First-principles data

Formula	Space group	Case	Method	Volume per atom [A^3/atom]	observed
half-Heusler MgAgSb	-	-	DFT (r2SCAN)	23.0	MgAgSb (I-4c2): volume 22.27 Å³/atom (diffraction)
Ti3MnC3N	Pm-3m	-	DFT (r2SCAN)	9.7	-
BeCO3	Pna21	-	DFT (r2SCAN)	10.1	-
LiV2Cl6	P-31c	-	DFT (r2SCAN)	19.9	-
AlB2-type MgB2	P6/mmm	-	PET-OMAD-S (machine-learned potential)	9.5	volume 9.68 Å³/atom (diffraction)
ordered Sr0.5Ca0.5Fe2As2	Cmmm	-	DFT (PBEsol)	16.5	-
MoMn3B4	Pm	-	DFT (r2SCAN)	9.1	-
FeMoI5	Cmme	-	DFT (r2SCAN)	41.6	-
LiTh6Pt3	P6_3mc	spin-paired calculation	DFT (r2SCAN)	27.9	-
NaTlO2	R-3m	-	DFT (PBEsol)	13.5	-
BaSm2O4	Cmcm	-	DFT (r2SCAN)	16.9	-
Ag2ZrGe2O7	P-1	-	DFT (r2SCAN)	13.8	-
InAl2As3	I-4m2	-	LAK	25.5	-
Mg3P2	C2/m	-	DFT (r2SCAN)	22.5	Mg3P2 (Pn-3m): volume 20.75 Å³/atom (diffraction)
CdTc2O8	P-3m1	-	DFT (r2SCAN)	17.9	-
LiRhSeS	P3m1	-	DFT (PBE)	17.2	-
ScAl2N3	P3m1	-	DFT (PBEsol)	11.7	-
TlCuThTeSe2	Cmcm	-	r2SCAN+rVV10	29.4	-
KRa2LaO4	Cmmm	-	DFT (r2SCAN)	21.3	-
NiAs-type IrSn	-	+0.8% (0001) biaxial strain	optB88-vdW	20.7	unstrained IrSn (P63/mmc): volume 19.05 Å³/atom (diffraction)
Ga(NH2)F2	Imm2	-	r2SCAN+rVV10	9.7	-
BeAlB2	Cmcm	-	DFT-LDA	8.0	-
ordered Hg0.875Cd0.125	I4/mmm	spin-paired calculation	DFT (r2SCAN)	27.0	-
HfCuSi	Pnma	-	DFT (r2SCAN)	15.0	-
PtAu	P4/mmm	-	DFT (PBE)	16.7	-
BeZn2S3	P3m1	+2% (10-10) biaxial strain	DFT (PBEsol)	18.0	-
L12 ScAl3	Pm-3m	-	WC	16.9	-
Li2BeF4	P63	-	DFT (r2SCAN)	13.9	Li2BeF4 (R-3): volume 10.82 Å³/atom (diffraction)
Li6Mg2Mn3O8	C2	-	DFT (r2SCAN)	10.4	-
Na6SnO5	I4mm	-	hybrid DFT (HSE06)	13.1	-
BiCuPd2O6	Cmmm	-	r2SCAN+rVV10	12.0	-
VBrCl2	P-1	-	r2SCAN+U	26.4	-